Calculated properties

[r2SCAN] rhombohedral BaO8P2Sr2 (R-3m, No. 166), at 300 K: frequency below which phonons contribute 50% of κ_L in 100 nm grains = 69 cm^-1, frequency below which phonons contribute 90% of κ_L in 100 nm grains = 204 cm^-1
[r2SCAN] monoclinic Ag2Ga2SeTe3 (C2, No. 5): refractive index for light polarized along the b axis = 3.062, index of refraction (polarization at polar angle 23° from z, azimuth 180° from x) = 3.069, index of refraction (polarization at polar angle 67° from z, azimuth 0° from x) = 3.082
[r2SCAN] tetragonal Al4Cr3(103) surface (I4/mmm, No. 139), outermost layer a half layer of Cr, subsurface Cr and Al: surface formation energy = 1.90 J/m²
[r2SCAN] Sc2Ti2CSb2 (I4/mmm): shear modulus G = 53.8 GPa, Young's modulus E = 135 GPa, Poisson coefficient = 0.26, mass density = 5.58 g/cm^3, modulus of hydrostatic compression = 93.4 GPa, universal anisotropy = 0.55
[r²SCAN with HSE06 band edges] orthorhombic InMg2N4P (Pmn21, No. 31), point defect In_N, site 4b at 0.21 0.82 0.1 (remark: further charges may be stable): charge-state transition level (2+/+) referenced to the VBM = 2.31 eV, charge-state transition level (2+/+) under the CBM = 0.91 eV, charge-state transition level (+/0) referenced to the VBM = 2.39 eV, charge-state transition level (+/0) under the CBM = 0.82 eV, charge-state transition level (0/−) referenced to the VBM = 3.10 eV, charge-state transition level (0/−) under the CBM = 0.12 eV
[r²SCAN+rVV10] BaAgSb(0001) [P63/mmc]/GaSe(0001) [P63/mmc] junction: work of separation = 0.376 J/m², shortest interatomic distance across the interface = 3.33 Å, interfacial dipole = -2.06 eV
[HSE06] wurtzite TeZn (P63mc, No. 186): calculated smallest direct gap = 2.26 eV, calculated E_g^SOC = 1.95 eV; vs observed: TeZn (P63mc): band gap 2.3 eV (nanostructure, micro-photoluminescence of single nanowires at room temperature)
[r2SCAN] monoclinic Ca5MnP4 (Cm, No. 8): shortest Mn–P bond length = 2.50 Å, shortest Ca–P bond length = 2.77 Å
[r²SCAN+rVV10] monoclinic C12H8N4NiO2 (P21/c, No. 14): magnetic moment = 0.00 Bohr magnetons per atom
[r²SCAN+U] orthorhombic NiO4Pt (Cmmm, No. 65), at 300 K: median phonon group velocity (heat-carrying modes, minimum-κ direction) = 1.9 km s⁻¹, median lifetime of phonons carrying heat along the worst-conducting direction = 28 ps
[r2SCAN] orthorhombic IIn2O8Y (Cmmm, No. 65): shortest I–O bond length = 1.88 Å, shortest In–O bond length = 2.10 Å, shortest Y–O bond length = 2.13 Å
[r²SCAN+rVV10 with HSE06 band edges] Sn2O3 (R-3), interstitial H, in the growth that favours it most: energy of defect formation with the Fermi level at the gap centre = 1.58 eV
[r2SCAN] orthorhombic Al2BiLaO6 (Imm2, No. 44), at 300 K: cutoff frequency for 50% of the phonon heat transport = 85 cm^-1, cutoff frequency for 90% of the phonon heat transport = 435 cm^-1
[PBEsol] tetragonal GaPd2Si (P4/mmm, No. 123): intrinsic resistivity at 300 K = 18.2 uOhm cm
[r²SCAN+rVV10] orthorhombic Ba2S4Si(001) surface (Pnma, No. 62): surface formation energy = 0.39 J/m²
[PBEsol] K6AgAuO2 (P-6m2) (remark: without LO-TO splitting): ω_max(Γ) = 383 cm^-1
[r2SCAN] monoclinic Ba3Ga2In2 (C2/m, No. 12): electronic density of states at the Fermi level N(E_F) = 0.53 per eV per atom
[r²SCAN+SOC] triclinic AgP15 (P-1, No. 2) (remark: The undoped crystal's own electrons and holes change the coefficient by 10 μV/K or more up to 10¹⁸ per cm³ at 900 K, and the second set's often at heavier doping and lower temperature too. Those values hang on the gap, and on giving electrons and holes the same relaxation time. r2SCAN usually makes a gap too narrow. HSE06 gives these bands a gap of 1.64 eV): Seebeck coefficient at zero doping and 600 K with 1/τ(E) ∝ DOS(E) = -257 uV/K, Seebeck coefficient at zero doping and 900 K with 1/τ(E) ∝ DOS(E) = -23 uV/K
[r²SCAN+rVV10] triclinic AgBr2Se6 (P-1, No. 2): free-carrier plasma frequency = 0.33 eV, r.m.s. Fermi speed = 1.23 ×10⁵ m/s, bulk resistivity × electron mean free path = 635 ×10⁻¹⁶ Ω m², minimum plasma frequency = 0.17 eV, maximum plasma energy ħω_p = 0.45 eV, electrical resistivity times electron mean free path (ρ·λ) for transport along the best axis = 379 ×10⁻¹⁶ Ω m²
[r2SCAN] Ti5CuSb2 (I4/mcm): shear modulus G = 62 GPa, Young's modulus E = 158 GPa
[r²SCAN+rVV10] hexagonal Ge2Sb2Te5(10-10) surface, outermost layer a half layer of Ge2Te, subsurface SbTe2: WF = 4.69 eV; vs observed: Ge2Sb2Te5 (metastable rock salt, Fm-3m): work function 5.1 eV (film, (111) face, laser photoemission)
[r²SCAN+U] monoclinic CaO6SbW (C2/c, No. 15): Pugh's ratio B/G = 2.54, longitudinal speed of sound = 5.16 km s⁻¹, transverse acoustic velocity = 2.62 km s⁻¹, average speed of sound = 2.93 km s⁻¹, Debye temperature θ_D = 368 K, lower limit of lattice thermal conductivity = 1.0 W/(m·K)
[r²SCAN with HSE06 band edges] tetragonal CaMg3N4Si (I41/a, No. 88), point defect Ca_Mg, site 16f at 0.01 0.38 0.32: charge-state transition level (+/0) referenced to the VBM = 0.46 eV, charge-state transition level (+/0) under the CBM = 3.25 eV
[r2SCAN] TiAl3-type InPd3: bulk modulus K = 161 GPa
[PBEsol] cubic Cu6MoO8 (Pm-3, No. 200), -2.4% uniaxial strain along [110]: electronic density of states near the Fermi level (within about 0.4 eV) = 0.719 states/eV per atom, energy relative to the unstrained structure = 0.789 meV per atom, σ_uniaxial (tensile > 0) = -0.902 GPa
[r2SCAN] Y3NiSn3Ge2 (P-62m): reflection dip wavelength λ_dip = 450 nm, reflectance at the dip minimum = 50 %
[r²SCAN+rVV10] monoclinic GaNb2Te4 (P21/c, No. 14): Bader volume averaged over Ga sites = 16.4 Å3, Bader volume averaged over Nb sites = 15.1 Å3, Bader volume averaged over Te sites = 34.6 Å3
[r²SCAN+rVV10] hexagonal Mo3Se3Tl (P63/m, No. 176): colour parameter L* = 73, CIE a* = -4, b* = 0.00, chroma in the CIE L*a*b* colour space = 4
[LDA] orthorhombic AuC6F5 (Cmcm, No. 63): electron effective mass = 0.88 mₑ
[r²SCAN+U] cubic Cs2F6NiSr (Fm-3m, No. 225): DOS effective mass m_d* of the conduction band = 44 mₑ, N_c at 300 K = 7.3e+21 per cm³, spacing of the two lowest conduction bands in the spin channel of the CBM = 0.00 eV, density of states effective mass of holes = 41 mₑ, effective density of states in the valence band at 300 K = 6.7e+21 per cm³, separation of the two highest valence bands in the VBM spin channel = 0.00 eV
[r2SCAN] HgAg2SiS4 (I-42m): mass density = 5.306 g/cm^3, ⟨d_NN⟩ = 2.296 Å, cell parameter a = 5.572 Å, c-axis lattice parameter = 11.54 Å, mean distance between the mercury site and the 4 closest atoms = 2.597 Å
[PBEsol] orthorhombic CoLaO3(001) surface (Pnma, No. 62), 8.1 Å film (remark: doubtful): surface formation energy = 1.21 J/m²